Computed values

In the lab, NdB4 (P4/mbm) shows a formation enthalpy of -266 kJ/mol, or -0.552 eV per atom (at 298 K). At the HSEsol level, NdB4 (P4/mbm) shows a heat of formation of -0.63 eV per atom. At the r2SCAN meta-GGA level, V2WCo (P4/mmm, No. 123) shows a heat of formation of -0.06 eV per atom. Experiment gives CaF2 (Fm-3m) a formation enthalpy of -4.198 eV/atom (298.15 K). According to MACE-MPA-0 (a learned potential that was trained on PBE), at its own relaxed structure and not DFT's, CaF2 (Fm-3m) has a heat of formation of -3.91 eV per atom. At the r2SCAN meta-GGA level, Ru3Co (Immm, No. 71) shows a heat of formation of 0.34 eV per atom.